Calculated properties

A15 PtMo3 (Pm-3n), point defect Sn_Pt, 1/8 substitution
functional: GAM
energy of substitution: -0.14 eV

Ir2NiGe6 (P4/mbm)
functional: r2SCAN
volumetric mass density: 10.09 g cm⁻³
decomposition energy (negative if stable): 59 meV atom⁻¹
cohesive energy: 4.85 eV/atom
N(E_F): 0.23 per eV per atom

C2/c Y2GeO5(20-1)/P63/mmc MoTe2(0001), lattice match 2
functional: r2SCAN+rVV10 with HSE06 band edges
valence band offset E_v(Y2GeO5) − E_v(MoTe2): -2.23 eV
conduction band offset E_c(Y2GeO5) − E_c(MoTe2): 2.42 eV

Au4AgCu3 (Pmma)
functional: r2SCAN
partial DOS of Cu 3d states at E_F per eV and Cu atom: 0.097
partial DOS of Ag 4d states at E_F per eV and Ag atom: 0.051
partial DOS of Au 5d states at E_F per eV and Au atom: 0.074

AlGa (C2/m)
functional: r2SCAN
color coordinate L*: 98
a*: 0.00
b*: 0.00
CIELAB chroma C*: 0.00

C10H12N2O8S2 (P-1), (001) biaxial strain, ε = +1%
functional: r2SCAN+D3(BJ)
volume per atom: 10.2 Å3/atom
measured: unstrained C10H12N2O8S2 (P-1): volume = 10.53 Å³/atom (diffraction)

AlZr4Si (I422)
functional: r2SCAN
real part of the dielectric function at 633 nm: 2.0
imaginary permittivity ε″ at 633 nm: 18

CuMgS2O8 (P21/c), at T = 300 K
functional: r2SCAN
single-grain lattice thermal conductivity κ_l (a axis, 100 nm grain): 2.9 W/(m·K)
grain-interior phonon thermal conductivity parallel to b at 100 nm grain size: 3.5 W/(m·K)
lattice thermal conductivity κ_L of an individual 100 nm crystallite along the c axis: 3.6 W/(m·K)

ZnGdRbS3 (Cmcm)
functional: r2SCAN+rVV10
distance to the convex hull: 10 meV atom⁻¹
cohesive energy: 4.41 eV/atom
volumetric mass density: 4.37 g cm⁻³

Ca4SbNTe (Cmcm)
functional: r2SCAN+rVV10
shear modulus: 34.8 GPa
Young's modulus of elasticity: 85.5 GPa
Poisson's ratio: 0.23
volumetric mass density: 3.90 g cm⁻³
B: 52.1 GPa
universal anisotropy index (5G_V/G_R + K_V/K_R − 6): 0.35

MoMgBaO5 (P21/c)
functional: r2SCAN
volumetric mass density: 4.73 g cm⁻³
decomposition energy (negative if stable): 149 meV atom⁻¹
cohesive energy: 5.61 eV/atom

Y2Ir5P2 (P4/mmm)
functional: r2SCAN
partial DOS of Y 4d states at E_F per eV and Y atom: 0.13
partial DOS of Ir 5d states at E_F per eV and Ir atom: 0.37
partial DOS of P 3p states at E_F per eV and P atom: 0.092

NiAuSb2 (P-3m1)
functional: r2SCAN
volumetric mass density: 10.18 g cm⁻³
decomposition energy (negative if stable): 12 meV atom⁻¹
cohesive energy: 3.43 eV/atom
N(E_F): 0.40 per eV per atom

Ca5SrS6 (C2/m), point defect F_S, 8j position, fractional coordinates 0.24, 0.33, 0.75, at the defect's most favourable allowed chemical potentials
functional: r2SCAN with HSE06 band edges
formation energy E_f of the defect with charge +1 for a Fermi level at the top of the valence band: -2.19 eV
formation energy E_f of the defect with charge 0 for a Fermi level at the top of the valence band: 1.19 eV
formation energy E_f of the defect with charge -1 for a Fermi level at the top of the valence band: 5.25 eV

Fm-3m LaP(100)/P21/c Ag2SiS3(001)
functional: r2SCAN+rVV10 with HSE06 band edges
valence band offset E_v(LaP) − E_v(Ag2SiS3): 1.08 eV
conduction band offset E_c(LaP) − E_c(Ag2SiS3): -1.36 eV

VLiCs2O4 (Cmc21), (0 4 1) surface plane, terminated by Cs over CsO, O and V, from the bulk band edges
functional: r2SCAN
surface ionization potential (IP): 4.24 eV

PbFeMn2 (P4/mmm)
functional: LDA
remark: doubtful: it relaxed to a cell whose proportions differ from the given one's by over 8%
total magnetic moment per atom: 1.47 μB/atom

HgAs2 (Fmmm)
functional: rev-vdW-DF2
volume per atom: 25.2 Å3/atom

Mo2W2Se3Te5 (P3m1), -4.5% equibiaxial strain in (0001), other strain components zero
functional: rSCAN
hole effective mass (harmonic mean over directions): 0.567 m₀

Pt3Sr7 (Pnma)
functional: r2SCAN
mean Bader atomic volume of strontium: 26.7 Å3
mean Bader atomic volume of platinum: 53.9 Å3

LiCeZrN3 (P21/m)
functional: r2SCAN
main component V_zz of the EFG tensor at Zr: 8.12 ×10²¹ V/m²
electric field gradient asymmetry η at the zirconium nucleus: 0.15
magnitude of the Zr quadrupole coupling constant: 34.6 MHz
max. NQR freq. (Zr): 10.3 MHz

MnBaF6 (R-3)
functional: r2SCAN+U shifted to the HSE06 gap
static index of refraction (electronic only): 1.60
high-frequency dielectric constant ε_∞: 2.55
index of refraction at 589 nm: 1.62
optical anisotropy Δn in the long-wavelength limit: 0.003
589 nm birefringence: 0.003
Abbe's number: 43

rocksalt gallium nitride (Fm-3m), +1% strain applied along the [001] axis
functional: PBEsol
volume per atom: 9.4 Å3/atom
measured: unstrained GaN (P63mc): volume = 11.52 Å³/atom (diffraction)

AuLaSi3 (P2/m)
functional: r2SCAN
R(450 nm): 53 %
R(550 nm): 53 %
R(633 nm): 52 %
R(650 nm): 53 %